Simulation summary

| crystal | expt. | functional | position of the strongest Raman peak above 50 cm⁻¹ [cm⁻¹] | scattering efficiency S of the strongest band at Raman shifts above 50 cm⁻¹ [10⁻⁹ per cm and steradian] | combined scattering efficiency of all Raman peaks above 50 cm⁻¹ (longitudinal optical phonons omitted) [10⁻⁹ per cm and steradian] | fraction of the total integrated Raman intensity in the strongest peak [%] | maximum phonon frequency ω_max at the Gamma point (no NAC) [cm⁻¹] |
|---|---|---|---|---|---|---|---|
| wurtzite SiC | SiC (3-layer polytype, F-43m): highest zone-centre phonon = 795 cm⁻¹ (Raman) | r²SCAN+rVV10 | 776 | 73.2 | 147.7 | 50 | 848 |